DFT results

With r2SCAN+U+rVV10, we obtain for diaboleite (Pb2Cu(OH)4Cl2) a mean Bader charge (Pb) of 1.42 e, a mean Bader charge (Cu) of 1.22 e, a mean Bader charge (O) of -1.22 e, a mean Bader charge (H) of 0.58 e and a mean Bader charge (Cl) of -0.75 e.
With r2SCAN+SOC, we obtain for free holes in cesium uranyl bromide (Cs2UO2Br4) (P21/c, #14) (remark: The holes are so heavy that they may hop rather than move in bands, which the calculation assumes) a highest power factor over relaxation time (300 K) of 2.4 ×10¹⁰ W/(m K² s).
Calculations on B5N2P2As (I-4m2) (-1% uniaxial strain along [001]) with r2SCAN50 yield a calculated band gap of 3.4 eV.
Calculations on Fm-3m ZrB12(110) on Pnma Na2S5(011) with r2SCAN+rVV10 (remark: this method failed a lab check: work of separation) yield a work of separation of 1.96 J/m².
With DFT-r2SCAN, we obtain for the (110) surface of Rb3Sc(BO3)2 (Fd-3m) a surface energy of 0.5 J/m².
With DFT-r2SCAN, we obtain for Cu5Zn7In (Imm2, #44) a width of hyperbolic range of 0.00 eV and a mean interband ε2 from 800 to 2500 nm of 91.
With DFT-r2SCAN, we obtain for barium orthotellurate (Ba3TeO6) (R-3, #148) an electrons per atom (filled shells, O 2p) of 5.2 and a band centre from the valence band top (filled shells, O 2p) of -1.61 eV.
Calculations on In7Pb2 (P-31m, #162) with vdW-DF-cx yield a volume of 27 Å³ per atom.
Calculations on iron orthosilicate (Fe2SiO4) (R-3, #148) with r2SCAN+U yield a net moment of 0.0 μB per atom.
With DFT (LDA), we obtain for Na2TiN2 (P-3m1) a volume of 14 Å³ per atom.
With r2SCAN+rVV10, we obtain for Cmcm ZrSi2(010) on R-3m Bi2Te3(0001) a shortest distance across of 2.86 Å and an interface dipole of -0.196 eV.
With r2SCAN+rVV10, we obtain for CaSO4(100) on a hexagonal MoTe2(0001) substrate a work of separation of 0.296 J/m², a shortest distance across of 3.36 Å and an interface dipole of -0.0476 eV.
Calculations on CaMgCu (P-62m, #189) with DFT-r2SCAN yield a resistivity times mean free path along worst axis of 15.4 ×10⁻¹⁶ Ω m².
With DFT-r2SCAN, we obtain for Ba2ZnWO6 (Fm-3m) a density of 7.640 g/cm³, a mean distance to the nearest neighbour of 2.143 Å, a lattice constant a of 8.138 Å and a mean distance from the Ba site to its 12 nearest neighbours of 2.879 Å. Experimentally, it has a = 8.118 Å (powder XRD).
Calculations on Rb2AgVSe4 (P42/nnm, #134) with r2SCAN+rVV10 yield an energy of formation of -0.9 eV per atom.
Calculations on RbHgMnBr5 (C2/c, #15) with r2SCAN+U+rVV10 yield a net moment of 0.0 μB per atom.
Calculations on Pt2Ni (I4/mmm, #139) with DFT-r2SCAN yield an energy of formation of -0.1 eV per atom.
With the study of a defect (r2SCAN, along one configuration coordinate), we obtain for the point defect Co_Ga in monoclinic gallium oxide a width of the defect's emission band at half its height, at 300 K of 0.55 eV and a defect's Huang-Rhys factor of 8.2.
With DFT-r2SCAN, we obtain for ordered Ba0.5Sr0.5Ag (Fm-3m, #225) a volume of 32 Å³ per atom.
Calculations on La3Ag2In7 (R-3m, #166) with DFT-r2SCAN yield a mean Bader charge (La) of 1.28 e, a mean Bader charge (Ag) of -0.57 e and a mean Bader charge (In) of -0.38 e.
With DFT-r2SCAN, we obtain for TiRhGe (P-62m, #189) a nearest neighbours (Rh–Ge) of 2.45 Å and a nearest neighbours (Ti–Ge) of 2.70 Å.
With DFT-r2SCAN, we obtain for hexagonal vanadium diboride a nearest neighbours (B–B) of 1.72 Å and a nearest neighbours (V–B) of 2.29 Å.
Calculations on NaCaPuBr6 (P-31c) with r2SCAN+rVV10 yield an energy above hull of 21 meV/atom, a cohesive energy of 3.78 eV/atom, a density of 4.44 g/cm³ and a formation energy with spin-orbit coupling of -1.991 eV/atom.
With DFT-r2SCAN, we obtain for BaAgZn (P-6m2, #187) a permittivity at 633 nm (ε1) of -12 and a permittivity at 633 nm (ε2) of 10.
Calculations on KNaPdH4 (I-4m2, #119) with DFT-r2SCAN yield a field gradient Vzz (K) of -1.36 ×10²¹ V/m², a field gradient's asymmetry (K) of 0.00, a quadrupole coupling size (K) of 1.98 MHz, a highest NQR line (K) of 0.990 MHz, a field gradient Vzz (Na) of -0.26 ×10²¹ V/m² and a field gradient's asymmetry (Na) of 0.00.
With DFT-HSE06, we obtain for the N_C–Si_C pair in diamond (carbon) a transition level above valence band (+1/0) of 3.41 eV, a transition level below conduction band (+1/0) of 1.89 eV, a transition level above valence band (0/-1) of 4.18 eV and a transition level below conduction band (0/-1) of 1.12 eV.
With DFT-r2SCAN, we obtain for ZnInGaSeS3 (P1, #1) an elastic constant (C45) of -0.7 GPa, an elastic constant (C46) of 0.3 GPa and an elastic constant (C56) of 0.3 GPa.
With DFT-r2SCAN, we obtain for the point defect Ag_Au in LaAu2ZnGa (I-4m2, #119) (on 1 of 10 sublattice sites) a substitution energy of 0.9 eV.
With DFT-r2SCAN, we obtain for the antiperovskite Ni3InN (100) surface (without spin polarization) a surface energy of 1.3 J/m².
Calculations on SrZr4C3N2 (R-3m) with DFT-r2SCAN yield a net moment of 0.0 μB per atom.
With DFT-r2SCAN, we obtain for YScGeSe (R3m, #160) a field gradient Vzz (Ge) of -0.52 ×10²¹ V/m², a field gradient's asymmetry (Ge) of 0.00, a quadrupole coupling size (Ge) of 2.48 MHz, a highest NQR line (Ge) of 0.413 MHz, a field gradient Vzz (Se) of -1.73 ×10²¹ V/m² and a field gradient's asymmetry (Se) of 0.00.
With DFT-HSE06, we obtain for the point defect N_O in strontium indate (SrIn2O4) (Pnma, #62) (4c site (0.29, 0.25, 0.83)) (remark: further charges may be stable) a zero phonon line (hole capture at charge -1) of 1.85 eV, a relaxation energy (hole capture at charge -1) of 0.93 eV, a mean phonon energy (hole capture at charge -1) of 45 meV, a lower bound on the Huang Rhys factor (hole capture at charge -1) of 20.5, a classical barrier to nonradiative capture (hole capture at charge -1) of 0.23 eV and an emission peak if radiative (hole capture at charge -1) of 0.92 eV.